Simulation summary

Formula; Symmetry; System; Functional; Remark; Theoretical VBM–CBM gap [eV]; lab value
Ge19P4Br4 clathrate; -; -; HSE06; -; 2.28; -
CaYNi2; R3m; -; r²SCAN+rVV10; -; 0.00; -
Sr2CeO4; Pbam; -; HSE06; -; 4.18; -
HgReO4; P21/c; -; HSE06; -; 3.60; -
zircon-type DyVO4; -; -; HSE06; 4f levels left out; 4.49; band gap 3.65 eV (powder, diffuse reflectance)
In2CS; P-4m2; -; TASK; -; 1.21; -
Ag2Zr(BO3)2; C2/m; -; HSE06; -; 2.96; -
MgMnIn4S8; R3m; -; HSE06; -; 1.09; -
Mg3TeSe2; Immm; +1% biaxial strain in the (010) plane; HSE06; -; 1.49; -
Ti4AuIn3; P4/mmm; (110) slab, 4.2-Å-thick slab; HISS; -; 0.00; -
Dy2OSeF2; P63/m; -; HSE06; 4f levels left out; 3.85; -
Cu4STe3; P4mm; -; r²SCAN+rVV10; -; 0.00; -
Na3Ag5F8; R-3m; -; r²SCAN; -; 0.52; -
Na2MoO4; Fd-3m; -; HSE06; -; 5.98; optical gap 4.57 eV (absorption edge from [F(R)hv]^2 plot, UV-Vis diffuse reflectance)
CoMoF7; P-1; -; r²SCAN+U+rVV10; -; 1.41; -
Na3Sc3IrO8; R-3m; -; HSE06; -; 1.26; -
TiPtSi; F-43m; -; DD-RSH-CAM; -; 1.53; -
CoSc2TiO6; R3; -; HSE06; -; 4.02; -
MgCdZn2O4; P-42m; -; HSE06; -; 2.42; -
K2AcSbTe4; P2/m; -; HSE06; -; 1.63; -
Rb3Ce2ThS6; C2/m; -; HSE06; -; 0.00; -
Ac2Sc2Ge2C; I4/mmm; -; HSE06; -; 0.00; -
Na3LiWO5; P-1; (110) slab, 8.7-Å-thick slab; GGA-PBEsol; -; 3.45; -
ScGa2Si; P4/mmm; -; r²SCAN; -; 0.00; -
Nb5Ge2Sb; I4/mcm; -; r²SCAN; -; 0.00; -
Hf2Sn2Te5S3; P1; -; HSE06+D3(BJ); -; 0.27; -
SrIn2Ga2; I4/mmm; -; r²SCAN; -; 0.00; -
Rb3Pb2SnCl9; P-3m1; -; HSE06; -; 2.12; -
GeV(BO3)2; R-3; -; HSE06; -; 3.20; -
AcGaZrO5; C2/c; -; HSE06; -; 5.59; -
CsRbZn2P2; P-3m1; -; r²SCAN; -; 0.83; -
Cs2ThBr4F2; C2/m; -; HSE06; -; 5.32; -